Calculated properties

Within r2SCAN meta-GGA, MnPd6Zr in P4/mmm, tetragonal is found to have a Zr 4d partial density of states at the Fermi level per eV per Zr atom of 0.55, a Mn 3d partial density of states at the Fermi level per eV per Mn atom of 0.20 and a Pd 4d partial density of states at the Fermi level per eV per Pd atom of 0.52.

Within r²SCAN+rVV10, PtSb2Y5 in Pnma, orthorhombic is found to have a shortest Y–Pt distance of 2.82 Å and a shortest Y–Sb distance of 3.12 Å.

Within DFT (PBEsol), Ti4Zr4BiSb3 in Amm2 is found to have a ΔHf of -0.44 eV per atom.

K2CrF5 in C2/c was studied in r²SCAN+U, where its volume equals 15.3 A^3/atom.

BaGe4O9 in P321 was studied in r2SCAN meta-GGA, where its static dielectric constant κ equals 10.5.

InN was studied in BEEF-vdW, with its ensemble's spread, where its ΔHf equals 0.15 eV per atom. In experiments on it, the formation enthalpy is -4.8 kcal/mol (298 K).

Within DFT (PBEsol), the point defect I_S (site 1 of 2) in Bi3S6Sc in R-3, rhombohedral (dopant: I, 8.33%) is found to have an a of 11.24 Å, a length of lattice vector c of 14.50 Å, an average bond length at the dopant site (4 nearest neighbors) of 3.217 Å and a volumetric strain based on volume per atom of 2.116 %.

Within r²SCAN with spin–orbit coupling, holes in the valence band of La3O6Y in R-3, rhombohedral (remark: The holes are so heavy that they may hop rather than move in bands, which the calculation assumes) is found to have a S (600 K, doping 1e+18 cm⁻³) of 837 μV K⁻¹, a S (600 K, doping 1e+19 cm⁻³) of 638 μV K⁻¹, a S (600 K, doping 1e+20 cm⁻³) of 440 μV K⁻¹ and a S (600 K, doping 1e+21 cm⁻³) of 241 μV K⁻¹.

WMoSeS3 in P3m1 was studied in HSE06 hybrid DFT, where its calculated band gap equals 1.06 eV.

Within r2SCAN meta-GGA, Fe4ScTi in F-43m, cubic is found to have a shear modulus of elasticity of 82.1 GPa, a modulus of elasticity of 204 GPa, a Poisson's ratio of 0.24, a calculated density of 6.27 g/cm^3, a bulk modulus of 133 GPa and a Ranganathan–Ostoja-Starzewski anisotropy index of 0.12.

Ta substituting for V in scheelite-type ScVO4 in I41/a (1 in 8) was studied in HSE06 hybrid DFT, where its calculated maximum bandgap in the neighbourhood of the Fermi energy equals 3.966 eV and its calculated electronic gap between occupied and empty levels equals 3.966 eV. In experiments on undoped ScVO4 (I41/amd), the optical gap is 3.49 eV (77 K, lowest band of the luminescence excitation spectrum).

Ni2P2Y in P4/nmm, tetragonal was studied in r2SCAN meta-GGA, where its ΔHf equals -1.06 eV per atom.